First-principles data

Calculations on C15 YCo2 with r2SCAN meta-GGA yield an atomic volume of 15 Å3/atom. Measurements on it find a volume of 15.65 Å³/atom (diffraction).
Calculations on K9Co7O16 (space group P2, #3) (transition: Curie) with r2SCAN+U fit to orders, Monte Carlo yield a Curie temperature from exchange parameters fitted to energies of magnetic configurations of 473 K.
With r2SCAN+rVV10, we obtain for the Cu4ZnGa2GeS8(110) surface (space group P-42m, #111) (remark: may be polar) an E_surf of 0.8 J/m^2.
Calculations on a neutral vacancy on the Hg sublattice in AgHg2InS4 (space group I-42m, #121) (32-atom supercell, elemental reference states) with HSE06 hybrid DFT (remark: doubtful: it includes the strain energy of another functional's geometry) yield an E_f of 3.5 eV.
With r2SCAN+rVV10, we obtain for Ba2LaAl2Sb4 (space group C2/m, #12) a theoretical band gap with SOC of 0.00 eV.
With DFT (PBEsol), we obtain for ZnGeO3 (space group R32) (remark: without LO-TO splitting) a highest Γ-point phonon frequency of 685 cm⁻¹.
With HSE06 hybrid DFT, we obtain for a vacancy on the Si sublattice adjacent to Ti replacing Hf in hafnon (HfSiO4) (remark: the host may rearrange around Ti_Hf–v_Si(+1); a lower state of Ti_Hf–v_Si(+1) may be missing; Ti_Hf–v_Si can rearrange into a lower defect; v_Si(0) can rearrange into a lower defect; v_Si can rearrange into a lower defect) an E_b for Ti_Hf• + V_Si× -> (Ti_Hf-V_Si)• (positive if bound) of 2.99 eV.
Calculations on PdPt2Bi4 (space group C2/m) with r2SCAN+rVV10 yield a N(E_F) of 0.47 per eV per atom.
With DFT-LDA, we obtain for ZrTi2NiSi4 (space group Pm) (-1.2% biaxial strain in the (001) plane) an atomic volume of 15 Å3/atom.
Calculations on P replacing Si in pyrophyllite dehydroxylate (Al2Si4O11) (atomic position 2i: 0.23, 0.51, 0.7) with r2SCAN+rVV10 with HSE06 band edges yield a zero-phonon line energy E_ZPL for capture of a hole by the defect with charge -1 of 4.24 eV, a relaxation energy E_rel (hole capture, initial charge -1) of 1.93 eV, an average phonon energy for hole capture in charge state -1 of 70 meV, a Huang–Rhys factor (lower bound) for hole capture in the -1 charge state of 27.6, a classical barrier for nonradiative hole capture in charge state -1 of 0.69 eV and a peak photon energy emitted if hole capture by the -1 charge state is radiative of 2.30 eV.
Calculations on Ba2GaTiSe5 (space group Cmc2_1, #36) with r2SCAN+rVV10 yield an electron effective mass of 0.37 m0.
With r2SCAN meta-GGA, we obtain for TiW8Bi (space group P4/nmm, #129) a ΔH_f of 0.0 eV per atom.